First-principles data

crystal & space group & system & theory & remark & result & experimental value \\
\hline
orthorhombic O4 Rb2 Ru1 & Pnma & - & DFT-r2SCAN & - & mean Bader basin volume (Rb) 26.0 Å³; mean Bader basin volume (Ru) 12.6 Å³; mean Bader basin volume (O) 18.6 Å³ & - \\
orthorhombic As2 O6 S1 & P2₁2₁2 & Sn on the As site (SnAs), in the growth that favours it most & r²SCAN+rVV10 with HSE06 band edges & - & formation energy with Fermi level at valence band top (charge +1) 0.38 eV; formation energy with Fermi level at valence band top (charge 0) 1.85 eV; formation energy with Fermi level at valence band top (charge -1) 3.71 eV & - \\
monoclinic Hg1 Te3 Zn2 & Cc & antisite Te on the Hg sublattice (TeHg) & DD-RSH-CAM & - & transition level above valence band (+2/+1) 0.18 eV; transition level below conduction band (+2/+1) 1.60 eV; transition level above valence band (+1/0) 0.50 eV; transition level below conduction band (+1/0) 1.29 eV; transition level above valence band (0/-1) 1.34 eV; transition level below conduction band (0/-1) 0.45 eV & - \\
monoclinic Ba2 F2 O2 & C2/m & - & DFT-r2SCAN & without LO-TO splitting & top optical phonon 881 cm-1 & - \\
S2 Sb2 Se1 & - & freestanding sheet, +1.5% biaxial strain in its plane & DFT-r2SCAN & - & ionization energy 5.48 eV & - \\
CsI & Fm-3m & - & GW (G0W0 from r²SCAN) & - & computed least direct gap 6.51 eV; quasiparticle weight at valence top 0.81; quasiparticle weight at conduction bottom 0.86; computed band gap with spin-orbit coupling 6.20 eV; computed least direct gap with spin-orbit coupling 6.20 eV & CsI (Pm-3m): optical gap = 5.88 eV (9 K, three-photon spectroscopy), band gap = 6.2 eV \\
hexagonal N2 Se1 Zr2 & P6₃/mmc & conduction electrons & r²SCAN + SOC & The undoped crystal's own electrons and holes change the coefficient by 10 μV/K or more up to 10¹⁹ per cm³ at 900 K, and the second set's often at heavier doping and lower temperature too. Those values hang on the gap, and on giving electrons and holes the same relaxation time. r2SCAN usually makes a gap too narrow & Seebeck coefficient at 600 K (doping 1e+18 per cm³) -534 μV/K; Seebeck coefficient at 600 K (doping 1e+19 per cm³) -343 μV/K; Seebeck coefficient at 600 K (doping 1e+20 per cm³) -159 μV/K; Seebeck coefficient at 600 K (doping 1e+21 per cm³) -48 μV/K & - \\
matlockite-type SrClF & P4/nmm & - & B3LYP & - & bulk modulus 48 GPa & bulk modulus = 53.7 GPa \\
orthorhombic Ir3 Mn1 V2 & Cmmm & - & DFT-r2SCAN & metallic, and in good metals electrons carry most of the heat & bulk over shear modulus 1.86; longitudinal sound speed 5.41 km/s; transverse sound speed 3.03 km/s; mean sound speed 3.37 km/s; Debye temperature 419 K; minimum lattice thermal conductivity 1.1 W/(m K) & - \\
monoclinic As2 Nb1 & C2/m & conduction electrons & HSE06 + SOC & - & Seebeck coefficient at 600 K (doping 1e+18 per cm³) -19 μV/K; Seebeck coefficient at 600 K (doping 1e+19 per cm³) -26 μV/K; Seebeck coefficient at 600 K (doping 1e+20 per cm³) -76 μV/K; Seebeck coefficient at 600 K (doping 1e+21 per cm³) -48 μV/K & - \\
SrCaPCl & P3m1 & - & r²SCAN+rVV10 & - & mean electron mass 0.74 m_e & - \\
hexagonal Pd3 Sn1 & P6₃/mmc & on the lattice of Ag3Sn & PBEsol+DMFT & - & largest lasting moment of a d shell in the paramagnet 0.014 μB; largest instantaneous moment of a d shell 0.671 μB; mass enhancement of the quasiparticles 1.038 & - \\
6-MnP₄ & - & mobile holes (h⁺) & r²SCAN + SOC & The undoped crystal's own electrons and holes change the coefficient by 10 μV/K or more up to 10¹⁸ per cm³ at 600 K and up to 10¹⁹ at 900 K, and the second set's often at heavier doping and lower temperature too. Those values hang on the gap, and on giving electrons and holes the same relaxation time. r2SCAN usually makes a gap too narrow & Seebeck coefficient at 300 K (doping 1e+18 per cm³) 539 μV/K; Seebeck coefficient at 300 K (doping 1e+19 per cm³) 343 μV/K; Seebeck coefficient at 300 K (doping 1e+20 per cm³) 167 μV/K; Seebeck coefficient at 300 K (doping 1e+21 per cm³) 91 μV/K & - \\
Ti₀.₅Al₀.₂Te₀.₃Ox glass & - & - & r²SCAN+rVV10 & a learned potential made the glass & Cahill-Pohl minimum thermal conductivity at 300 K 0.96 W/(m K); Cahill-Pohl minimum thermal conductivity at high temperature 1.1 W/(m K); longitudinal speed of sound 5.02 km/s; transverse speed of sound 2.81 km/s & - \\
rhombohedral Ba2 O12 Os3 Sr1 & R3̄m & - & DFT-r2SCAN & - & energy above hull 31 meV/atom; cohesive energy 5.45 eV/atom; density 7.43 g/cm³; formation energy with spin-orbit coupling -1.892 eV/atom & - \\
orthorhombic Cu2 Ga1 Te4 Zn1 & Fmm2 & - & DFT-HSE06 & - & computed band gap 0.00 eV & - \\
tetragonal Al2 Au2 Eu1 & P4/nmm & - & DFT-r2SCAN & - & mean Bader charge (Eu) 1.40 e; mean Bader charge (Au) -2.31 e; mean Bader charge (Al) 1.61 e & - \\
tetragonal Au1 Sc4 Zr1 & P4/mmm & - & DFT-HSE06 & - & elastic constant C33 113.2 GPa; elastic constant C44 54.08 GPa; Poisson's ratio (Hill average) 0.265; longitudinal speed of sound in a polycrystal 4.637 km/s; transverse speed of sound in a polycrystal 2.623 km/s; elastic Debye temperature 303.9 K & - \\
monoclinic Cu2 La3 Sn4 & C2/m & - & DFT-r2SCAN & - & mean Bader charge (La) 1.48 e; mean Bader charge (Cu) -0.50 e; mean Bader charge (Sn) -0.86 e & - \\
orthorhombic Au2 Ga2 Sc5 & Cmce & - & DFT-r2SCAN & - & reflectance (450 nm) 44 %; reflectance (550 nm) 49 %; reflectance (633 nm) 56 %; reflectance (650 nm) 57 % & - \\
tetragonal Ca2 Cu1 F6 & P4₂/mnm & - & DFT-r2SCAN & - & mean electron mass 15.00 m_e & - \\
CaI2 on Cu2WS4 & - & - & r²SCAN+rVV10 with HSE06 band edges & this method failed a lab check: barrier for holes & hole barrier from the lower sheet into the upper 0.744 eV & - \\
hexagonal Te2 V1 & P6₃mc & - & rev-vdW-DF2 & - & net moment 0.26 μB/atom & - \\
wolframite InTaO₄ & P2/c & - & DFT-r2SCAN & - & lattice thermal conductivity in its best direction at 300 K by the Boltzmann equation in r2SCAN 16.04 W/(m K) & - \\